{"formula": "Cr₃Si", "sg": "Fm3̄m", "experiment": "Cr3Si (Pm-3n): Poisson's ratio = 0.286", "xc": "PBEsol", "elastic constant C12 [GPa]": 197.9, "elastic constant C44 [GPa]": 138.7, "largest spin moment on one atom [μB]": 0.543, "Poisson's ratio (Hill average)": 0.323, "longitudinal speed of sound in a polycrystal [km/s]": 7.236, "transverse speed of sound in a polycrystal [km/s]": 3.700}
{"formula": "marcasite-type FeSe₂", "sg": "Pnnm", "case": "P(Se)", "xc": "r2SCAN with HSE06 band edges", "remark": "further charges may be stable", "transition level above valence band (0/-1) [eV]": 0.73, "transition level below conduction band (0/-1) [eV]": 0.86}
{"formula": "CaAl₂Br₈", "sg": "C2/m", "xc": "r2SCAN+rVV10", "volume [Å³ per atom]": 32.9}
{"formula": "Mn5Co4Ru", "sg": "P4/mmm", "xc": "r2SCAN", "log moment slope with log volume": 0.50, "hydrostatic bulk modulus [GPa]": 200}
{"formula": "BaCuP", "sg": "P6₃/mmc", "case": "(101̄2) surface, terminated by CuP over 2 Ba", "xc": "r2SCAN", "surface energy [J/m²]": 0.64}
{"formula": "IrV₂O₆", "sg": "C2/m", "xc": "r2SCAN", "density [g/cm³]": 7.11, "energy above competing phases [meV/atom]": 31, "cohesive energy [eV/atom]": 5.78, "states at Fermi level [per eV per atom]": 0.35}
{"formula": "K2Zn(CN)4", "sg": "Fd-3m", "experiment": "formation enthalpy = -100 kJ/mol (298 K)", "xc": "BLYP", "energy of formation [eV per atom]": -0.26}
{"formula": "Sc2HfS4", "sg": "Cmmm", "xc": "anisotropic Eliashberg theory in r2SCAN", "superconducting temperature by anisotropic Eliashberg theory in r2SCAN [K]": 5.4}
{"formula": "BaAl₄S₇", "sg": "Pmn2₁", "case": "Alᵢ", "xc": "HSE06", "remark": "further charges may be stable", "transition level above valence band (+3/+2) [eV]": 1.17, "transition level below conduction band (+3/+2) [eV]": 2.99, "transition level above valence band (+2/+1) [eV]": 1.99, "transition level below conduction band (+2/+1) [eV]": 2.17}
{"formula": "Nb₂NiTe₅", "sg": "Cmcm", "xc": "r2SCAN+rVV10", "reflectance (450 nm) [%]": 35, "reflectance (550 nm) [%]": 45, "reflectance (633 nm) [%]": 45, "reflectance (650 nm) [%]": 44}
{"formula": "CeS₂", "sg": "Pnma", "xc": "r2SCAN", "permittivity at 633 nm (ε1)": 9.9, "permittivity at 633 nm (ε2)": 1.0}
{"formula": "CuS₂O₇", "sg": "P1̄", "case": "at 300 kelvin", "xc": "r2SCAN", "isochoric heat capacity [MJ/(m³ K)]": 1.94}
{"formula": "Sr₄PS₂", "sg": "Cmcm", "xc": "r2SCAN+rVV10", "shear modulus [GPa]": 26.8, "Young's modulus [GPa]": 66.6, "Poisson ratio": 0.24, "density [g/cm³]": 3.51, "hydrostatic bulk modulus [GPa]": 42.9, "universal anisotropy index": 0.34}
{"formula": "Y₄AlGaSn₄", "sg": "Pmmn", "case": "2/2 SL", "xc": "PET-OMat-S (machine-learned potential)", "volume [Å³ per atom]": 25.7}
{"formula": "β-Ge₃N₄", "experiment": "Ge3N4 (Fd-3m): refractive index = 2.4 (Brillouin scattering combined with laser ultrasonics)", "xc": "r2SCAN+D3(BJ)-ATM", "lowest optical phonon at the zone centre (negative if imaginary) [cm⁻¹]": 112.6, "mean electronic relative permittivity": 4.753, "long-wavelength refractive index (mean over directions)": 2.180, "birefringence (extraordinary less ordinary index)": 0.032}
{"formula": "AuAsO4", "sg": "C2/c, No. 15", "case": "Ce substitutional on Au", "xc": "r2SCAN with HSE06 band edges", "remark": "further charges may be stable", "zero phonon line (hole capture at charge 0) [eV]": 2.27, "relaxation energy (hole capture at charge 0) [eV]": 0.40, "mean phonon energy (hole capture at charge 0) [meV]": 78, "lower bound on the Huang Rhys factor (hole capture at charge 0)": 5.1, "classical barrier to nonradiative capture (hole capture at charge 0) [eV]": 2.21, "emission peak if radiative (hole capture at charge 0) [eV]": 1.87}